We ran optPBE-vdW on zinc blende HgTe ([111] axis strained uniaxially by +3%) and found that its mean atomic volume is 37.9 Å^3/atom. In the lab, unstrained HgTe (F-43m) shows a volume of 33.85 Å³/atom (diffraction).
We ran r²SCAN on Sc12MgCo6 (Im-3) and found that its mean atomic volume is 19.4 Å^3/atom.
When AgCu4Sr2Sb3 (P-4m2) is calculated with r²SCAN, the mean atomic volume is 21.6 Å^3/atom.
We ran r2SCAN+rVV10 on AlInZnTe4 (I-4) and found that its mean atomic volume is 31.8 Å^3/atom.
We ran r2SCAN+rVV10 on PdNiS3 (P2_1/m) and found that its mean atomic volume is 19.4 Å^3/atom.
We ran r²SCAN on TmAgSe2 (P212121) and found that its mean atomic volume is 24.1 Å^3/atom.
When WV4Ti (F-43m) (biaxial ε_∥ = +2%, (001) plane) is calculated with SevenNet-l3i5 (machine-learned potential), the mean atomic volume is 14.9 Å^3/atom.
When Sc3AsP2 (Pnma) is calculated with r²SCAN, the mean atomic volume is 19.4 Å^3/atom.
When PtPdBa4Br2 (P2/m) is calculated with r2SCAN+rVV10, the mean atomic volume is 35.6 Å^3/atom.
We ran r²SCAN on GaSrH5 (Pnma) and found that its mean atomic volume is 12.6 Å^3/atom.
We ran r2SCAN+U on NiMg30CuO32 (P4/mmm) and found that its mean atomic volume is 9.3 Å^3/atom.
We ran r²SCAN on InAlP2 (Pmm2) and found that its mean atomic volume is 23.0 Å^3/atom.
We ran PET-OMat-S (machine-learned potential) on NaSbTe2 (C2/c) and found that its mean atomic volume is 34.5 Å^3/atom.
We ran r²SCAN on La11Au4Al9 (Cmmm) and found that its mean atomic volume is 26.6 Å^3/atom.
We ran r²SCAN on Sr5Pd2 (C2/c) and found that its mean atomic volume is 37.1 Å^3/atom.
We ran r²SCAN on LaAuGe (P63mc) and found that its mean atomic volume is 23.9 Å^3/atom. Measurements on it find a volume of 23.45 Å³/atom (diffraction).